crystal & space group & system & method & B0 [GPa] & expt. \\
\hline
Mg2Ni3N & R-3m & - & SevenNet-0 (machine-learned potential) & 152 & - \\
Mo2NiC2 & I4/mmm & - & DFT-r2SCAN & 269 & - \\
CsAgC4Cl2 & Pm & - & r2SCAN+rVV10 & 58 & - \\
YAu & Pm-3m & on the lattice of YCu & PET-OMAD-S (machine-learned potential) & 143 & - \\
Ti2B2H3 & R-3m & - & DFT-r2SCAN & 215 & - \\
titanium(III) nitride (TiN) & Fm-3m & constrained to the HfN lattice & DFT-PBE & 104 & unstrained TiN (Fm-3m): bulk modulus = 292 GPa \\
VGeSi & P4/nmm & - & PET-OMat-S (machine-learned potential) & 144 & - \\
layered LiRhO2 & R-3m & under biaxial strain of -3% in the (0001) plane & DFT-PBEsol & 149 & - \\
RbF3 & Pnnm & - & r2SCAN+rVV10 & 17 & - \\
B1 baria & - & - & PET-OMAD-S (machine-learned potential) & 73 & bulk modulus = 75.4 GPa \\